Computed values

- orthorhombic SnGeSe₂ (space group Pmn2₁, #31), for T = 600 K: r2SCAN+rVV10 50% thermal conductivity accumulation frequency at 100 nm grain size 47 cm-1, 90% thermal conductivity accumulation frequency at 100 nm grain size 106 cm-1
- HfFePtAl (space group F-43m): r2SCAN + SOC MAE per unit volume -3.10 MJ/m³, magneto-crystalline anisotropy energy E_MCA -1.2 meV per magnetic atom
- MnPt4Al3 (space group R-3m): r²SCAN formation energy -0.94 eV/atom
- Ba2RhPt3Bi4 (space group P-4m2): r2SCAN+rVV10 real part of the relative permittivity at 633 nm -0.65, imaginary part of the dielectric constant at a wavelength of 633 nm 13
- MnPtS4 (space group C2/m), (100) surface, ending in 2 S over MnPt, from the bulk band edges: r2SCAN+rVV10 E_vac − E_VBM 5.96 eV
- SrBON (space group P21/c), at 300 K: r²SCAN κ_lat (a axis) 2.3 W/m·K, lattice thermal conductivity along the b axis 2.9 W/m·K, lattice thermal conductivity along [001] 1.8 W/m·K
- Ba5SeS4 (space group Immm): r2SCAN+rVV10 specific heat at constant volume at 298 K 0.269 J g⁻¹ K⁻¹
- orthorhombic ScPt₆Zn₅ (space group Cmmm, #65): r²SCAN N_3d(EF) of Sc in states/(eV·Sc atom) 0.44, N_5d(EF) of Pt in states/(eV·Pt atom) 0.15, N_3d(EF) of Zn in states/(eV·Zn atom) 0.009
- monoclinic CsCeVS₄ (space group P2₁/m, #11): r2SCAN+rVV10 volume magnetization μ0M 0.12 T
- monoclinic Li₈Ca₅MgSi₄N₁₂ (space group C2/m, #12): an estimate of Ce³⁺'s light (PBEsol ΔSCF and a learned potential's force constants, scaled to measurement) estimated Ce³⁺ 5d→4f emission energy 2.19 eV
- Cs2DyCl5 (space group Pnma): r2SCAN+rVV10 (remark: has imaginary modes) phonon ω_min (imaginary modes negative) -13 cm-1, maximum phonon wavenumber 300 cm-1
- rhombohedral FrCmTe₂ (space group R3̄m, #166): r2SCAN+rVV10 m*_DOS (electrons) 0.87 m_e, conduction-band effective DOS at 300 K 2e+19 per cm³, spacing of the two lowest conduction bands in the spin channel of the CBM 0.23 eV, valence-band hole effective mass 0.69 m_e, mh* (DOS) 1.1 m_e, effective density of states at the valence band edge at 300 K 2.9e+19 per cm³